First-principles data

| formula | space group | system | functional | remark | result | measured |
|---|---|---|---|---|---|---|
| wesselsite (SrCuSi4O10) | - | T/K = 300 | r2SCAN | - | isochoric heat capacity 2.03 MJ/(m³ K) | - |
| monoclinic Cs2NaAs7 | P2_1/c | - | HSE06 | - | calculated band gap 2.13 eV | - |
| tetragonal BaCrF4 | I4/mcm | - | r2SCAN+U | - | electron density of states mass 0.45 m_e; effective density of conduction states at 300 K 7.7e+18 per cm³; distance to the next conduction band of its spin 1.70 eV; distance to the conduction bottom of the other spin 0.22 eV; hole mass 21 m_e; hole density of states mass 17 m_e | - |
| orthorhombic NbVB4 | Immm | - | r2SCAN | - | mean spins with what they induce (V) 0.67 μB | - |
| rhombohedral Cs6Ba2CaI12 | R-3 | - | r2SCAN | - | volume 52.1 Å³ per atom | - |
| orthorhombic Nb5MnRu6 | Immm | - | r2SCAN | - | field gradient Vzz (Mn) 0.46 ×10²¹ V/m²; field gradient's asymmetry (Mn) 0.09; quadrupole coupling size (Mn) 3.65 MHz; highest NQR line (Mn) 1.09 MHz | - |
| CdO | P63/m | - | r2SCAN | - | bulk modulus 83 GPa | CdO (Fm-3m): bulk modulus = 147 GPa (powder, high-pressure X-ray diffraction) |
| monoclinic GaSeI | C2/m | - | r2SCAN+D3(BJ) | without LO-TO splitting | highest zone-center phonon 284 cm⁻¹ | - |
| monoclinic K3PdIn2O6 | C2/m | - | r2SCAN | - | electron density of states mass 18 m_e; effective density of conduction states at 300 K 2e+21 per cm³; distance to the next conduction band of its spin 0.03 eV; hole mass 12 m_e; hole density of states mass 11 m_e; effective density of valence states at 300 K 8.8e+20 per cm³ | - |
| CrFeAs | F-43m | - | r2SCAN | - | magnetic moment 0.34 μB per atom | - |
| monoclinic NbVIr2Sn2 | Pm | - | r2SCAN + spin-orbit coupling | - | valence spin splitting 0.00 meV; conduction spin splitting 0.00 meV | - |
| orthorhombic YGa2Al | Cmcm | - | r2SCAN | - | field gradient Vzz (Y) -3.05 ×10²¹ V/m²; field gradient's asymmetry (Y) 0.85; field gradient Vzz (Ga) 4.72 ×10²¹ V/m²; field gradient's asymmetry (Ga) 0.33; quadrupole coupling size (Ga) 19.5 MHz; highest NQR line (Ga) 9.92 MHz | - |
| rhombohedral ScTi4S8 | R-3m | - | r2SCAN | - | resistivity times mean free path along worst axis 63.6 ×10⁻¹⁶ Ω m² | - |
| triclinic C8H20Cu3N2O14P4 | P-1 | - | r2SCAN+rVV10 | - | elastic constant (C45) -3.0 GPa; elastic constant (C46) -10.2 GPa; elastic constant (C56) 4.2 GPa | - |
| orthorhombic LuScO3 | Pnma | - | r2SCAN | - | electronic permittivity 4.39; ionic permittivity 24.7; refractive index 2.09; birefringence 0.054; reflectance below the gap 0.125; electronic polarisability 7.53 Å³ per formula unit | - |
| monoclinic KNa3Th2Te6 | C2/m | - | r2SCAN+rVV10 | - | volume 34.3 Å³ per atom | - |